{"compound": "HfTaVC2", "space_group": "R3m", "method": "DFT (PBEsol)", "crystal density [g/cm^3]": 11.79, "mean distance to the closest neighbouring atom [Å]": 2.145, "a [Å]": 3.108, "lattice constant c [Å]": 21.94, "average distance from the Hf site to its 3 nearest neighbors [Å]": 2.196}
{"compound": "TmHg", "space_group": "Pm-3m", "method": "DFT (PBE)", "crystal density [g/cm^3]": 12.37, "signed distance to the hull of all other phases (positive above) [meV/atom]": -205, "total density of states (TDOS) at EF [per eV per atom]": 0.72}
{"compound": "CsBaFe4As4", "space_group": "Cmmm", "method": "r2SCAN meta-GGA", "largest site-resolved magnetic moment [μB]": 2.94, "magnetic polarization J [T]": 0.00, "magnitude of the spin polarisation P at the Fermi energy [%]": 0.0, "ferromagnetic stabilization energy relative to the lowest competing magnetic order [meV per magnetic atom]": -265}
{"compound": "NaZnAs", "space_group": "P4/nmm", "system": "-0.75% (001) biaxial strain", "method": "PET-MAD-S 1.6+D3(BJ) (machine-learned potential)", "ΔE vs. the undeformed cell [meV/atom]": 0.755, "avg. in-plane stress (+ = tension) [GPa]": -0.854}
{"compound": "Tl3(BH4)Cl2", "space_group": "Amm2", "method": "vdW-DF-cx", "cell volume per atom [Å³ per atom]": 19}
{"compound": "SnMoSe4", "space_group": "I-4", "method": "DFT (PBEsol)", "formation energy per atom [eV/atom]": -0.2}
{"compound": "LiScMg2Si2", "space_group": "P-4m2", "method": "r2SCAN+rVV10", "static dielectric constant κ": 19}
{"compound": "V2CrB6", "space_group": "P6/mmm", "method": "DFT (PBEsol)", "remark": "the magnetic order is undecided", "largest site-resolved magnetic moment [μB]": 0.88, "magnetic polarization J [T]": 0.00, "magnitude of the spin polarisation P at the Fermi energy [%]": 0.0, "ferromagnetic stabilization energy relative to the lowest competing magnetic order [meV per magnetic atom]": -2}
{"compound": "LuSi", "space_group": "Pnma", "method": "r2SCAN meta-GGA", "theoretical VBM–CBM gap [eV]": 0.0, "observed": "LuSi (Cmcm): band gap 0 eV (metallic, no gap)"}
{"compound": "Be4WO7", "space_group": "F-43m", "method": "HSE06 hybrid DFT", "theoretical min. direct gap [eV]": 4.15}
{"compound": "zincblende HgTe", "system": "pressurized to 4 GPa", "method": "HSE06 hybrid DFT", "theoretical minimum direct band gap [eV]": 0.152, "observed": "HgTe (zincblende, F-43m) at ambient pressure: band gap 0.0 eV (298 K, zero-gap, direct)"}
{"compound": "CdI2-type HfSe2", "system": "+1.5% [11-20]/[0001] shear strain", "method": "r2SCAN+rVV10", "theoretical minimum direct band gap [eV]": 1.756, "observed": "unstrained HfSe2 (1T, P-3m1): smallest direct gap 2.02 eV (reflectivity)"}
{"compound": "Na8Ta2S9", "space_group": "P-1", "method": "r2SCAN meta-GGA", "crystal density [g/cm^3]": 2.71, "signed distance to the hull of all other phases (positive above) [meV/atom]": 46, "cohesive energy of the solid [eV/atom]": 3.99}
{"compound": "Rb2PdF6", "space_group": "Fm-3m", "method": "r2SCAN meta-GGA", "magnetic moment per atom [Bohr magnetons per atom]": 0.0}
{"compound": "Li4WO5", "space_group": "C2/m", "method": "r2SCAN+U", "formation energy per atom [eV/atom]": -2.4}
{"compound": "Li2B2Se5", "space_group": "C2/c", "method": "r2SCAN meta-GGA", "cell volume per atom [Å³ per atom]": 19, "observed": "volume 18.25 Å³/atom (diffraction)"}
{"compound": "In4SbAs3", "space_group": "P-43m", "method": "DFT (PBEsol)", "crystal density [g/cm^3]": 5.608, "mean distance to the closest neighbouring atom [Å]": 2.672, "a [Å]": 6.202, "mean As–neighbor distance (4 nearest neighbors) [Å]": 2.658, "mean Sb–neighbor distance (4 nearest neighbors) [Å]": 2.773}
{"compound": "BaAl4S7", "space_group": "Cm", "method": "r2SCANh", "theoretical min. direct gap [eV]": 3.63, "crystal density [g/cm^3]": 2.85, "signed distance to the hull of all other phases (positive above) [meV/atom]": 16}
{"compound": "LuCuS2", "space_group": "P3m1", "method": "PBE0", "theoretical minimum direct band gap [eV]": 3.890}
{"compound": "HfTe", "space_group": "P4/nmm", "method": "r2SCAN meta-GGA", "crystal density [g/cm^3]": 9.85, "signed distance to the hull of all other phases (positive above) [meV/atom]": 27, "cohesive energy of the solid [eV/atom]": 5.10, "total density of states (TDOS) at EF [per eV per atom]": 0.60}
{"compound": "CsNb(PO4)2", "space_group": "C2/c", "method": "r2SCAN meta-GGA", "magnetic moment per atom [Bohr magnetons per atom]": 0.0}
{"compound": "LuOs2B3", "space_group": "Cmcm", "method": "r2SCAN meta-GGA", "formation energy per atom [eV/atom]": -0.5}
{"compound": "La10Ni2Sb5", "space_group": "Amm2", "system": "NSP calculation", "method": "r2SCAN meta-GGA", "crystal density [g/cm^3]": 6.47, "cohesive energy of the solid [eV/atom]": 4.52, "total density of states (TDOS) at EF [per eV per atom]": 0.886}
{"compound": "CaLuRuH6", "space_group": "F-43m", "method": "r2SCAN meta-GGA", "crystal density [g/cm^3]": 6.17, "signed distance to the hull of all other phases (positive above) [meV/atom]": 65, "cohesive energy of the solid [eV/atom]": 3.57, "total density of states (TDOS) at EF [per eV per atom]": 0.19}
{"compound": "LuAu2In", "space_group": "Fm-3m", "system": "Lu_In[0] center, 32-atom supercell, referenced to the pure elements", "method": "DFT (PBE)", "formation enthalpy [eV]": -0.9}
{"compound": "CdZnSeTe", "space_group": "R3m", "method": "PET-OMAD-S (machine-learned potential)", "remark": "without LO-TO splitting", "highest-frequency Γ mode without LO–TO splitting [1/cm]": 183}
{"compound": "GaTe", "system": "Vac_Te[0] center in a sheet, calculated in a cell of 36 atoms", "method": "r2SCAN meta-GGA", "remark": "doubtful", "E_vac − E_VBM [eV]": 5.4}
{"compound": "CuCl2", "space_group": "P-3m1", "method": "r2SCAN+D3(BJ)", "remark": "doubtful: it includes the strain energy of another functional's geometry", "formation energy per atom [eV/atom]": -0.7, "observed": "CuCl2 (C2/m): formation enthalpy -220 kJ/mol (298 K)"}
{"compound": "ScAlN2", "space_group": "P4/mmm", "system": "under uniaxial strain of +3.6% in the [110] direction, other dimensions fixed", "method": "DFT (PBE)", "hole effective mass (harmonic mean over directions) [m₀]": 0.303, "ΔE vs. the undeformed cell [meV/atom]": 13.47, "uniaxial tensile stress (negative in compression) [GPa]": 11.26}
{"compound": "Fe2PtNi2", "space_group": "R-3m", "method": "DFT (PBEsol)", "cell volume per atom [Å³ per atom]": 12}
{"compound": "TlF", "space_group": "P4/nmm", "method": "the Wannier-Mott model (on r2SCAN's masses and permittivity)", "Eb (Wannier-Mott) [eV]": 0.179, "Wannier exciton Bohr radius aX [Å]": 9.0}
{"compound": "PdSnF6", "space_group": "R-3", "method": "DFT (PBE)", "crystal density [g/cm^3]": 4.53, "signed distance to the hull of all other phases (positive above) [meV/atom]": -46, "cohesive energy of the solid [eV/atom]": 3.67}